rutile SnO2 [P42/mnm], -1.5% uniaxial strain along [001] by PBE0@PBE => theoretical minimum direct energy gap 3.583 eV; vs lab value: unstrained SnO2 (P42/mnm): band gap 3.5 eV (approximate)
MgSiNSb [P3m1, no. 156] by DFT-HSE06 => theoretical minimum direct energy gap 0.836 eV
B1 zinc monoxide by GW (G₀W₀@PBE) => theoretical minimum direct energy gap 3.471 eV; vs lab value: ZnO (P63mc): band gap 3.37 eV (300 K)
LiBiI4 [Imma], -1% biaxial strain in the (001) plane by HSE06@PBE => theoretical minimum direct energy gap 2.685 eV
rutile germanium(IV) oxide, started as rutile by DFT (LDA) => theoretical minimum direct energy gap 1.980 eV; vs lab value: band gap 4.68 eV (rutile, 10 K, optical absorption)
fluorite cadmium difluoride, +0.8% biaxial strain in the (001) plane by HSE06@PBE => theoretical minimum direct energy gap 5.568 eV; vs lab value: unstrained CdF2 (Fm-3m): smallest direct gap 8.7 eV
ordered PbTe0.5S0.5 [P-4m2, no. 115] by PBE0 => theoretical minimum direct energy gap 1.841 eV
LiBSiO4 [I-4, no. 82], +0.8% biaxial strain in the (001) plane by GLLB-SC => theoretical minimum direct energy gap 10.95 eV
silicon(IV) oxide [Ima2, no. 46], at 8 GPa by HSE06@PBE => theoretical minimum direct energy gap 7.854 eV; vs lab value: SiO2 (P42/mnm) at ambient pressure: optical gap 8.75 eV (single crystal, 290 K, optical absorption threshold)
antifluorite Li2Te [Fm-3m] by DFT-HSE06 => theoretical minimum direct energy gap 3.983 eV
rock-salt BaTe [Fm-3m], +2% biaxial strain in the (110) plane, other dimensions held by mBJ => theoretical minimum direct energy gap 2.581 eV
beta-trilithium antimonide, -1.5% uniaxial strain along [111] by HSE06@PBE => theoretical minimum direct energy gap 3.053 eV; vs lab value: Li3Sb (Fm-3m): smallest direct gap 3.1 eV (film, optical)
Ge2Bi2Te5 [R3m, no. 160] by AM05 => theoretical minimum direct energy gap 0.352 eV
MgZnO2 [R3m], +0.75% biaxial strain in the (0001) plane by DFT-PBEsol => theoretical minimum direct energy gap 1.617 eV; vs lab value: MgZnO2 (alloy, P63mc): band gap 4.5 eV (film)
wurtzite aluminum monophosphide, at 8 GPa by GW (G₀W₀@PBE) => theoretical minimum direct energy gap 3.584 eV; vs lab value: AlP (zincblende, F-43m) at ambient pressure: smallest direct gap 3.62 eV (300 K, excitonic gap, photoluminescence)
B1 rubidium fluoride by DFT-PBE => theoretical minimum direct energy gap 5.544 eV; vs lab value: band gap 10.4 eV